## SiI2ClF5 (Cm)
r2SCAN+D4 results
volume per atom: 24.3 Å³ per atom

## BaIrAs (#194)
r2SCAN+rVV10 results
largest plasma energy ħω_p along any direction: 5.32 eV
difference between the maximum and minimum plasma frequencies: 3.56 eV

## rhombohedral aluminum carbide, +0.75% uniaxial deformation along [0001]
HSE06 results
theoretical energy band gap: 2.15 eV
measured: unstrained Al4C3 (R-3m): band gap 2.3 eV (single crystal, optical absorption)

## Sr3Sn4Se7 (#1)
the study of doping limits (r2SCAN, against HSE06's band edges) results
VBM-referenced Fermi energy at the hole-doping limit: -0.44 eV
n-type Fermi-level pinning position below the conduction band edge: 0.67 eV